Q: What does r²SCAN with HSE06 band edges give for a Cu antisite on the Zn site in InZn<sub>3</sub>CuS<sub>5</sub> in P1, no. 1 (1a (0.99, 0.4, 0.79)) (remark: further charges may be stable)?
A: The unpaired electrons (charge 0) is 1 and the unpaired electrons (charge -1) is 0.00.

Q: What does DFT (r2SCAN) give for CsCl-type CoHf?
A: The interband ε2 (0.5 eV) is 17, the interband ε2 (0.75 eV) is 23, the interband ε2 (1 eV) is 21, the interband ε2 (1.25 eV) is 14, the interband ε2 (1.5 eV) is 10 and the interband ε2 (2 eV) is 13.

Task: estimate the MACE-MPA-0 (machine-learned potential) result for Ba<sub>3</sub>O<sub>2</sub>Se in P-3m1, no. 164.
Answer: lowest optical phonon at the zone centre (negative if imaginary) 31.19 cm⁻¹

Q: What does r²SCAN+rVV10 with HSE06 band edges give for a substitutional F impurity at the Se site in InScSe<sub>2</sub> in R3m, no. 160 (3a site, fractional coordinates 0, 0, 0.4, growth limit where the defect forms most readily) (remark: further charges may be stable)?
A: The formation energy with Fermi level at valence band top (charge +1) is 1.02 eV and the formation energy with Fermi level at valence band top (charge -1) is 1.19 eV.

Q: What does r²SCAN + SOC give for CsVS<sub>2</sub>O<sub>8</sub> in P-3, no. 147?
A: The spin magnetisation is 0.13 T.

Q: What does DFT (r2SCAN) give for 6H-Ru<sub>2</sub>NdBa<sub>3</sub>O<sub>9</sub>?
A: The mean electron effective mass is 1.80 electron masses.

Q: What does DFT (r2SCAN) give for IrMn<sub>2</sub> in Cmcm, no. 63 (remark: metallic, and in good metals electrons carry most of the heat)?
A: The bulk over shear modulus is 1.55, the longitudinal sound speed is 4.92 km/s, the transverse sound speed is 2.89 km/s, the mean sound speed is 3.21 km/s, the Debye temperature is 398 K and the minimum lattice thermal conductivity is 1.0 W/(m K).

Task: estimate the r²SCAN+rVV10 result for Cs2ZnHfS4 in Fddd.
Answer: band centre from the valence band top (filled shells, S 3p) -1.34 eV

Task: estimate the hybrid DFT (HSE06) result for holes in the valence band of SnAgEr in P6<sub>3</sub>mc, no. 186.
Answer: Seebeck coefficient at 900 K (doping 1e+18 per cm³) -27 μV/K, Seebeck coefficient at 900 K (doping 1e+19 per cm³) -27 μV/K, Seebeck coefficient at 900 K (doping 1e+20 per cm³) -25 μV/K and Seebeck coefficient at 900 K (doping 1e+21 per cm³) 13 μV/K

Q: What does DFT (r2SCAN) give for GeTaN<sub>3</sub> in R-3m, no. 166?
A: The formation energy is -0.64 eV per atom.

Q: What does r²SCAN + SOC give for holes in the valence band of V<sub>2</sub>Nb<sub>2</sub>BaO<sub>11</sub> in R-3m, no. 166?
A: The Seebeck coefficient at 900 K (doping 1e+18 per cm³) is 806 μV/K, the Seebeck coefficient at 900 K (doping 1e+19 per cm³) is 608 μV/K, the Seebeck coefficient at 900 K (doping 1e+20 per cm³) is 411 μV/K and the Seebeck coefficient at 900 K (doping 1e+21 per cm³) is 224 μV/K.

Q: What does r²SCAN+U+rVV10 give for InMnIBr<sub>2</sub> in P2<sub>1</sub>/m, no. 11?
A: The quadrupole coupling size (In) is 51.9 MHz, the highest NQR line (In) is 8.24 MHz, the field gradient Vzz (I) is 17.2 ×10²¹ V/m², the field gradient's asymmetry (I) is 0.24, the quadrupole coupling size (I) is 287 MHz and the highest NQR line (I) is 85.0 MHz.

Q: What does r²SCAN+rVV10 give for a film of P6<sub>3</sub>mc GaN (10-10) on Pmc2<sub>1</sub> AlInN<sub>2</sub> (110) [wurtzite (10-10)], fit 2?
A: The work of separation is 3.77 J/m², the shortest distance across is 1.92 Å and the interface dipole is 0.453 eV.

Q: What does DFT (PBEsol) give for Pt<sub>3</sub>HfSi<sub>4</sub> in Pm, no. 6?
A: The volume is 16.1 Å³ per atom.

Q: What does r²SCAN+U give for MoCaO<sub>3</sub> in C2/c, no. 15?
A: The volume is 12.2 Å³ per atom.
Experimentally, MoCaO3 (Pnma) has a volume of 11.84 Å³/atom (diffraction).

Task: estimate the DFT (PBEsol) result for TaKSe<sub>2</sub> in P-6m2, no. 187 (remark: doubtful).
Answer: mean electronic relative permittivity 11.71, mean lattice thermal conductivity at 300 K 6.146 W/(m K), lattice thermal conductivity across the c axis at 300 K 7.422 W/(m K), lattice thermal conductivity along the c axis at 300 K 3.594 W/(m K), mean lattice thermal conductivity at 300 K with a single isotope of each element 6.253 W/(m K) and long-wavelength refractive index (mean over directions) 3.422

Q: What does DFT (r2SCAN) give for Zn2NF in I-42d?
A: The elastic constant (C11) is 93.7 GPa, the elastic constant (C12) is 90.7 GPa, the elastic constant (C13) is 87.1 GPa, the elastic constant (C33) is 159 GPa, the elastic constant (C44) is 41.7 GPa and the elastic constant (C66) is 41.7 GPa.

Q: What does r²SCAN+rVV10 shifted to the HSE06 gap give for PaAgTl<sub>2</sub>S<sub>4</sub> in P2/m, no. 10?
A: The refractive index at long wavelengths is 2.95, the electronic permittivity is 8.68, the refractive index at 589 nm is 3.56, the birefringence at long wavelengths is 0.327, the birefringence at 589 nm is 0.571 and the onset of direct absorption at 1 per μm is 1.59 eV.

Q: What does DFT (r2SCAN) give for an electron trapped by its own lattice distortion in yttrium carbonate in I2<sub>1</sub>3, no. 199?
A: The trapping energy is 1.74 eV, the level below conduction band is 4.53 eV, the distortion energy is 2.79 eV and the hopping barrier is 1.12 eV.

Q: What does DD-RSH-CAM give for Al on Be's site in ZnBeTe2 in Pmn21?
A: The transition level above valence band (+1/-1) is 2.42 eV and the transition level below conduction band (+1/-1) is 0.46 eV.

Task: estimate the r²SCAN+rVV10 result for Ba2MgPd2Al in Ibam.
Answer: width of hyperbolic range 0.00 eV and mean interband ε2 from 800 to 2500 nm 33

Task: estimate the hybrid DFT (HSE06) result for IrRhAl2 in Fm-3m.
Answer: formation energy -1.26 eV per atom

Q: What does r²SCAN + SOC give for holes in Y2P4O13 in C2221?
A: The highest power factor over relaxation time (300 K) is 7.9 ×10¹⁰ W/(m K² s), the highest power factor over relaxation time (600 K) is 9.3 ×10¹⁰ W/(m K² s) and the highest power factor over relaxation time (900 K) is 8.8 ×10¹⁰ W/(m K² s).

Q: What does SevenNet-l3i5 (machine-learned potential) give for ZnMg<sub>2</sub>PbSe<sub>4</sub> in Pm, no. 6?
A: The lowest optical phonon at the zone centre (negative if imaginary) is 20.30 cm⁻¹.